* C14H20N2S2 in No. 14: r2SCAN+rVV10 volume 9 Å³/atom
* Ca2LiRh2 in No. 71: r2SCAN volume 21 Å³/atom
* Al3NSb2 in No. 119: r2SCAN volume 21 Å³/atom
* Au2CCoMg in No. 123: rev-vdW-DF2 volume 14 Å³/atom
* Na3O8PtY3 in No. 166: r2SCAN volume 14 Å³/atom
* MgPt in No. 221: r2SCAN volume 15 Å³/atom
* MnS2 in No. 14: r2SCAN volume 14 Å³/atom [experiment: MnS2 (Pa-3): volume = 18.76 Å³/atom (diffraction)]
* stannite-type Ag2S4SnZn: LDA volume 21 Å³/atom